First-principles data

r2SCAN meta-GGA predicts that ZrSn$_2$Ga (space group I4/mmm) has a volume per atom of 21.6 Å³/atom. As measured, unstrained LaBr2 (P63/mmc) has a volume of 33.71 Å³/atom (diffraction). vdW-DF3-opt1 predicts that lanthanum(II) bromide (space group R3m) (-1.2% isotropic strain within the (0001) plane) has a volume per atom of 32.0 Å³/atom. r2SCAN meta-GGA gives Hf$_2$NbC$_3$ (space group Pnma) a volume per atom of 12.0 Å³/atom. rev-vdW-DF2 gives Ag$_2$MoBr$_6$ (space group R-3) (under uniaxial strain of -0.5% in the [11-20] direction) a volume per atom of 26.9 Å³/atom. r2SCAN+rVV10 gives MgNi$_2$Bi (space group Amm2) a volume per atom of 17.2 Å³/atom. r2SCAN+rVV10 gives La$_5$As$_4$O (space group I4) a volume per atom of 27.4 Å³/atom. r2SCANh gives TiPoO$_4$ (space group I4$_1$/a) a volume per atom of 12.0 Å³/atom. r2SCAN+rVV10 gives Li$_2$HgGa$_2$Cl$_6$ (space group P-1) a volume per atom of 27.5 Å³/atom. r2SCAN+rVV10 predicts that CaAg$_2$PbCl$_8$ (space group P2/m) has a volume per atom of 26.0 Å³/atom. r2SCAN meta-GGA predicts that Ba$_3$PbF$_8$ (space group I4/mmm) has a volume per atom of 19.1 Å³/atom. SevenNet-0 (machine-learned potential) gives BiAlB2O6 (space group C2) a volume per atom of 14.7 Å³/atom. DFT (PBEsol) predicts that MgAl$_2$Se$_4$ (space group P-42m) has a volume per atom of 24.8 Å³/atom.